According to B1WC, GaAlN2 in R-3m (+0.75% uniaxial strain along [0001]) has a calculated bandgap energy of 3.2 eV. At the r2SCAN+rVV10 level, C16H16N6O8 in C2 shows a calculated bandgap energy of 3.5 eV. At the DFT-r2SCAN level, a dilute Ru dopant in WMo in Fd-3m, no. 227 shows a dissolution energy of ruthenium of 0.66 eV, a ruthenium solution energy E<sub>sol</sub> at saturation of 0.73 eV, a V(cell with one Ru solute) − V(pristine cell) of -2.1 Å³ and an E<sub>bind</sub>(Ru–vac) of 0.41 eV. According to r2SCAN+U, NaDyNiWO<sub>6</sub> in P2<sub>1</sub>, no. 4 has a magnitude of the Ni quadrupole coupling constant of 4.10 MHz, a maximum nickel nuclear quadrupole resonance (NQR) frequency of 2.18 MHz, an electric field gradient (EFG) V<sub>zz</sub> at tungsten nuclei of 6.48 ×10²¹ V/m² and an EFG asymmetry parameter η at the W site of 0.74. At the HSE06+D3(BJ) level, SiP in P-3m1 shows a calculated minimum vertical band gap of 2.673 eV. In the lab, SiP (Cmc21) shows a band gap of 1.71 eV. At the DFT-PBEsol level, Sn<sub>3</sub>Si<sub>2</sub> in R-3m, no. 166 shows a calculated bandgap energy of 0.0 eV. According to DFT-r2SCAN, Ba<sub>2</sub>ZnGa<sub>3</sub>Sn<sub>4</sub> in P-4m2, no. 115 has an electronic density of states N(E<sub>F</sub>) with SO coupling of 0.24 per eV per atom. At the DFT-HSE06 level, Na₃Mg₂UTe₆ in C2/m shows a calculated bandgap energy of 1.2 eV. According to r2SCAN+rVV10, TlThSe2Cl in P21/m has an energy above the convex hull of 59 meV/atom, a cohesive energy per atom of 4.75 eV atom⁻¹, a crystal density of 6.33 g/cm³ and an E<sub>form</sub> (SOC) of -1.633 eV atom⁻¹. According to PBEsol+DMFT, wolframite-type InVO<sub>4</sub> has a largest screened d-shell local moment in the paramagnetic phase of 0.000 μ_B and a maximum instantaneous local moment of a d shell of 1.452 μ_B. According to DFT-r2SCAN, Gd<sub>3</sub>Y<sub>13</sub>O<sub>24</sub>(11-3) surface in P1, no. 1 has a surface energy per unit area of 1.1 J/m^2. At the r2SCAN+rVV10 level, C32H28N4NiO8 in P-1 shows an average Bader volume of N of 12.7 Å³, an average Bader volume of H of 5.4 Å³, an average Bader volume of Ni of 8.8 Å³, an average Bader volume of C of 9.9 Å³ and an average Bader volume of O of 16.4 Å³. According to r2SCAN and HSE06, YCrS<sub>3</sub> in Pnma, no. 62 has an ε<sub>s</sub> of 18. According to r2SCAN+rVV10, amorphous hafnium tantalum silicon oxide (Ta/(Hf+Ta+Si) = 0.22, Si/(Hf+Ta+Si) = 0.16) (remark: a learned potential made the glass; this method failed its lab check; its conductivities tend to be low) has an Allen–Feldman thermal conductivity κ<sub>AF</sub> at T = 600 K of 0.874 W/m·K. According to DFT (LDA), Cd<sub>2</sub>MnS<sub>3</sub> in P6<sub>3</sub>mc, no. 186 (remark: not the ground state) has a max. atomic spin moment m<sub>s</sub> of 4.252 μ_B. At the DFT-r2SCAN level, KVO<sub>2</sub>(IO<sub>3</sub>)<sub>2</sub> in P2<sub>1</sub>/c, no. 14 shows an electron effective mass of 4.80 mₑ.